Computed values

Formula & Symmetry & System & Theory & Result & experiment \\
\hline
CuAl2Cl8 & P21/c & - & r²SCAN+rVV10 & calculated density 2.39 g/cm3; formation energy ΔEcp relative to the most competing phases 33 meV per atom; crystal binding energy relative to isolated atoms 3.55 eV per atom & - \\
KNiAsO4 & R-3 & - & r²SCAN+rVV10 & largest atom-resolved magnetic moment 1.66 Bohr magnetons; volume magnetization μ0M 0.00 T; lowest energy among non-FM spin configurations, referenced to FM -8 meV per magnetic atom & ordered moment 1.8 μB (for Ni, neutron powder diffraction) \\
CdMn3O4 & P63mc & - & r²SCAN+U & net spin moment 0.00 Bohr magnetons per atom & - \\
AlGaP2 & P-4m2 & - & PET-OMAD-S (machine-learned potential) & V/N 20.3 Å^3/atom & - \\
Co2Pd2Pt & I4/mmm & double counting: fixed, kelvin: 600 & PBEsol+DMFT at 600 K with a fixed double counting & percentage of magnetic-ion-derived states at the poorer edge of the DMFT gap Eg, reported as 0 if Eg is zero or set by a wide band 0.0 % & - \\
GeSi2 & P-3m1 & [1-100] axis strained uniaxially by +2.4% & Tersoff (force field) & minimum optical phonon frequency ω_min at the Γ point (imaginary modes negative) 109.8 cm⁻¹ & - \\
orthorhombic silicon disulfide & - & - & the Bethe-Salpeter equation (on r²SCAN's bands) & BSE binding energy of the lowest singlet exciton 0.938 eV; energy separation from S1 to the first bright excitonic state 684 meV; ΔEST 224.9 meV & - \\
MgNi2Sn & Fm-3m & - & r2SCAN meta-GGA & calculated density 7.58 g/cm3; crystal binding energy relative to isolated atoms 3.80 eV per atom; electronic density of states at the Fermi level N(EF) 0.48 per eV per atom & - \\